DFT results

Within the study of adsorption in the RPA (on RPBE's orbitals and structures), the (001) surface of TbPt2CuGa2 (space group Cmmm) (sites: 2) is found to have an energy of CO on one atom less that at its best other site, in the RPA of -0.12 eV.
Ca₂SrGeN (space group P4/mmm) was studied in DFT-r2SCAN, where its quadrupole coupling size (Ca) equals 9.98 MHz, its highest NQR line (Ca) equals 2.14 MHz, its field gradient Vzz (Ge) equals -3.96 ×10²¹ V/m², its field gradient's asymmetry (Ge) equals 0.00, its quadrupole coupling size (Ge) equals 18.8 MHz and its highest NQR line (Ge) equals 3.13 MHz.
ZrMnSr₂O₆ (space group Fm3̄m) was studied in r²SCAN+U, where its energy of formation equals -3.12 eV/atom.
PbLi₂I₄ (space group C2/m) was studied in r²SCAN+rVV10, where its electron mass (along b) equals 0.20 m_e, its electron mass (at 5° from a) equals 0.48 m_e and its electron mass (at 5° from the normal to the ab plane) equals 1.1 m_e.
CaGeO₃ perovskite (space group Pnma) was studied in r²SCAN0, where its energy of formation equals -2.50 eV/atom. Measurements on CaGeO3 (P-1) find a formation enthalpy of -1280 kJ/mol, or -2.66 eV/atom (298 K, thermochemical tables).
Cu₄PdCa₂Ge₃ (space group P4̄m2) was studied in DFT-r2SCAN, where its mean Bader basin volume (Ca) equals 13.5 Å³, its mean Bader basin volume (Pd) equals 20.4 Å³, its mean Bader basin volume (Cu) equals 15.5 Å³ and its mean Bader basin volume (Ge) equals 20.7 Å³.
Within DFT-r2SCAN, Cr₄NbZr (space group F4̄3m) is found to have an elastic constant (C11) of 299 GPa, an elastic constant (C12) of 175 GPa and an elastic constant (C44) of 79.5 GPa.
Within r²SCAN+rVV10, GeP2 (space group Pbam) (at 300 K) is found to have a median free path (heat carriers) of 87 nm, a median speed (heat carriers) of 2.5 km/s and a median lifetime (heat carriers) of 29 ps.
Within r²SCAN with HSE06 band edges, interstitial Li in RbHSO4 (space group Pc) (remark: further charges may be stable) is found to have a transition level above valence band (+1/0) of 4.37 eV and a transition level below conduction band (+1/0) of 3.00 eV.
Within r²SCAN+rVV10, the 155Gd Mössbauer spectrum of Cs2AgGdCl6 (space group Fm-3m) is found to have an isomer shift against a source in SmPd3 (Gd) of 0.50 mm/s and a quadrupole coupling (Gd) of 0.00 mm/s.
Within DFT-r2SCAN, Sc2Se3 (space group C2/m) is found to have a calculated band gap of 0.93 eV. As measured, Sc2Se3 (Fddd) has a band gap of 2.13 eV.
Within DFT-r2SCAN, a (100)-oriented surface of AlTi₃C₄ (space group Pm3̄m) is found to have a surface energy of 1.61 J/m2.
Within DFT-r2SCAN, InCuTb (space group P6̄2m) is found to have an electrons per atom (filled shells, In 5p) of 2.5 and a band centre from the Fermi level (filled shells, In 5p) of -2.44 eV.
PdRb₂F₆ (space group Fm3̄m) was studied in DFT-r2SCAN, where its energy of formation equals -2.34 eV/atom.
Within DFT-r2SCAN, CsZnF3 (space group P63/mmc) is found to have a mean electron mass of 0.51 m_e.
FeKBr₃ (space group Pnma) (T = 300 K) was studied in r²SCAN+U+rVV10, where its frequency below which heat is carried (50%) equals 35 cm-1 and its frequency below which heat is carried (90%) equals 96 cm-1.
Fe2MnGa (space group P4/mmm) was studied in DFT-r2SCAN, where its plasma frequency equals 3.51 eV, its rms Fermi velocity equals 3.13 ×10⁵ m/s, its resistivity times mean free path equals 15.3 ×10⁻¹⁶ Ω m², its lowest plasma frequency equals 3.15 eV, its highest plasma frequency equals 3.68 eV and its resistivity times mean free path along best axis equals 14.8 ×10⁻¹⁶ Ω m².
Within DFT-PBEsol, Nb₂TaTi (space group Pmmm) is found to have a lowest optical phonon at the zone centre (negative if imaginary) of 85.15 cm⁻¹, an electron-phonon coupling constant λ of 1.634 and an electrons' mean free path at 300 K of 1.590 nm.
Within DFT-r2SCAN, La4AgC (space group C2/c) is found to have a net moment of 0.20 μB/atom.
Within DFT-r2SCAN, Ti₂Sc₂GeSi (space group P4mm) is found to have a resistivity times mean free path along worst axis of 608 ×10⁻¹⁶ Ω m².
Au₄Mg₂LaCa (space group R3̄m) was studied in DFT-r2SCAN (remark: metallic, and in good metals electrons carry most of the heat), where its bulk over shear modulus equals 2.35, its longitudinal sound speed equals 3.17 km/s, its transverse sound speed equals 1.65 km/s, its mean sound speed equals 1.85 km/s, its Debye temperature equals 195 K and its minimum lattice thermal conductivity equals 0.45 W/(m K).
Within DFT-r2SCAN, AgLaCaGe (space group F4̄3m) is found to have a unscreened plasma energy of free electrons of 3.06 eV, a lowest plasmon of 8.69 eV, a sunlight absorbed by an opaque piece of 47 %, a daylight through a 10 nm film of 21 % and a mean interband ε2 from 800 to 2500 nm of 18.
Within DFT-r2SCAN, the (10-10) surface of Mn4GaAlC2 (space group P-6m2) (ending in Al (out of Mn2Al) over 2 Mn (out of Mn2Ga) and 2 C) is found to have a work function of 4.43 eV.
Within r²SCAN+rVV10, a (110)-oriented surface of PuRb₂Cl₅ (space group Pnma) (top layer Cl, then Cl, from the bulk band edges) is found to have a surface electron affinity of 4.62 eV.
CrKF₃ (space group P4/mmm) was studied in r²SCAN+U, where its mean electron mass equals 2.30 m_e.
Within r²SCAN with HSE06 band edges, a tantalum-on-yttrium antisite (Ta_{Y}) in weberite-type TaY₃O₇ (space group C222₁) (growth environment most conducive to this defect, lattice site 8c (0.23, 0.27, 0.26)) (remark: further charges may be stable) is found to have a formation energy with Fermi level at valence band top (charge -4) of 18.84 eV.
AlCo₃Fe₂ (space group C2/m) was studied in DFT-HSE06, where its net moment equals 1.91 μB/atom.
ULiRbCl₆ (space group P3̄1c) was studied in r²SCAN+U, where its nearest neighbours (Li–Cl) equals 2.61 Å, its nearest neighbours (U–Cl) equals 2.64 Å and its nearest neighbours (Rb–Cl) equals 3.30 Å.
amorphous Al76Ta24 oxide was studied in r²SCAN+rVV10 (remark: a learned potential made the glass), where its density equals 4.85 g/cm³.
Within DFT-r2SCAN, In₂YbS₄ (space group Cccm) is found to have a mean Bader basin volume (Yb) of 17.2 Å³, a mean Bader basin volume (In) of 17.4 Å³ and a mean Bader basin volume (S) of 28.4 Å³.
CoP3 (space group Im-3) was studied in DFT-r2SCAN, where its mean Bader basin volume (Co) equals 10.3 Å³ and its mean Bader basin volume (P) equals 15.5 Å³.
BiTeOF₇ (space group Cc) was studied in DFT-HSE06, where its volume equals 17.6 Å³/atom.